Q: What does HSEsol give for Cu2MgHfTe4 in Cmm2?
A: The magnetic moment is 0.00 μB/atom.

Task: estimate the r2SCAN result for Y$_3$Bi$_5$Se$_{12}$ in Pm, #6.
Answer: magnetic moment 0.00 μB/atom

Task: estimate the r2SCAN result for Se substituting for Cl in Ca2H2ClBr in P4mm (1 in 4).
Answer: total magnetic moment per cell 1 μ_B and maximum atom-resolved spin moment 0.306 μ_B

Q: What does HSE06 give for Tl$_2$CoPdF$_6$ in P4/mmm, #123?
A: The electronic band gap at the HSE06 level is 3.34 eV.

Task: estimate the r2SCANh result for RbFeZnAs2 in I-4m2.
Answer: theoretical smallest valence-to-conduction band separation at the same k-point 1.09 eV and density 4.93 g/cc

Q: What does r2SCAN give for CaMg4Ge3 in P4/mmm?
A: The maximum zone-center phonon frequency without the nonanalytic correction is 306 cm^-1, the frequency of the lowest-lying optical mode is 50 cm^-1 and the Ca vibrational wavenumber (in phase with its own images) is 107 cm^-1.

Q: What does HSEsol give for NaAlTe$_2$ in I4/mcm, #140?
A: The theoretical E$_g$ is 2.01 eV.

Q: What does PBE give for MoRuRhAl in P4mm, #99 (cell parameters taken from NbRuRhAl)?
A: The theoretical E$_g$ is 0.00 eV.

Task: estimate the r2SCAN result for αII-vanadium oxyphosphate.
Answer: density 3.37 g/cc, energy above the convex hull of competing phases -76 meV/atom and E$_{coh}$ per atom 5.61 eV atom⁻¹

Task: estimate the PBEsol+DMFT at 600 K with a fixed double counting, paramagnetic result for LaNi$_2$AsN in Cmcm, #63.
Answer: PM-state E$_{gap}$ (DMFT) 0.0 eV, m*/m$_{DFT}$ from DMFT 1.4, DMFT electronic specific heat coefficient per formula unit 11.1 mJ/(mol K²), max. local √⟨m_z²⟩ (DMFT) 1.06 μ_B and largest long-lived local moment along one axis in paramagnetic DMFT 0.1 μ_B
As measured, it has a band gap of 0 eV (metallic, no gap).

Q: What does PET-OMat give for TaOsSb in F-43m?
A: The (∂P/∂T)_V at 300 K (MLIP) is 3.39 MPa/K.

Q: What does PBE give for PtZnSn$_2$ in P-3m1, #164?
A: The cell parameter a is 4.389 Å, the c-axis lattice parameter is 5.231 Å, the density is 9.473 g/cc, the mean nearest-neighbour (NN) spacing is 2.701 Å and the shortest interatomic distance is 2.615 Å.